First-principles data

Compound; Symmetry; System; Functional; Remark; Result; expt.
rhombohedral Tl4PbCl6; #167; -; r²SCAN+rVV10; -; "Cl 3p orbital occupancy per atom 5.4; occupied Cl 3p band centre relative to the VBM -1.97 eV"; -
Ta3Mo2Rh; P4/mmm; -; PBEsol; -; V/N 16.1 Å^3/atom; -
tetragonal Sr2Ni3ZnAs4; #115; -; r²SCAN; -; "intraband plasma frequency 3.53 eV; square root of the mean-square Fermi velocity 4.93 ×10⁵ m/s; λ × ρ0 20.3 ×10⁻¹⁶ Ω m²; minimum plasma energy ħω_p 2.35 eV; maximum plasma frequency 3.99 eV; ρλ product along the best axis 16.0 ×10⁻¹⁶ Ω m²"; -
tetragonal TiCuSiP; #129; -; r²SCAN; -; DOS at the Fermi level 0.22 per eV per atom; -
tetragonal Ti2MnRh3; #123; -; r²SCAN; metallic, and in good metals electrons carry most of the heat; "bulk/shear modulus ratio 3.36; longitudinal sound velocity 5.51 km/s; shear wave velocity 2.54 km/s; mean acoustic wave velocity 2.87 km/s; characteristic Debye temperature Θ 349 K; κL,min 0.99 W/m·K"; -
rhombohedral Hf4Co3Ni; #166; -; r²SCAN; -; magnetic moment per atom 0.25 Bohr magnetons per atom; -
tetragonal Hf3Ge2; #127; (211)-oriented surface; r²SCAN; on (211), O next to Hf, H to Ge and Hf; "dissociation barrier of adsorbed H2O (r2SCAN) 0.22 eV; r2SCAN TS energy for H2O dissociation relative to the gas-phase molecule and clean surface -1.169 eV"; -
FrGdHgS3; Cmcm; -; r²SCAN+rVV10; -; "computed smallest valence-to-conduction band separation at the same k-point 2.32 eV; computed band-gap energy (incl. SOC) 2.29 eV"; -
tetragonal Ag2MgGeO4; #82; magnesium vacancy; HSE06; -; "(2-/-) double acceptor level above the valence band 1.20 eV; (2-/-) double acceptor level below the conduction band 0.78 eV"; -
trigonal EuCd2P2; #164; -; PBE+D3; -; magnetic moment per atom 1.40 Bohr magnetons per atom; saturation moment per atom 1.38 μB (trigonal CaAl2Si2-type, 1.8 K, magnetometry)
Rh(111) on ZrO2(001) (baddeleyite structure); -; -; r²SCAN+rVV10 with HSE06 band edges; -; electron injection barrier 1.74 eV; -
trigonal K2ZrAs2O6; #164; -; r²SCAN shifted to the HSE06 gap; -; "static refractive index n(0) 1.80; ε∞ 3.24; RI at 589 nm 1.84; Δn (long-wavelength limit) 0.109; birefringence Δn at 589 nm 0.121; Abbe number 29"; -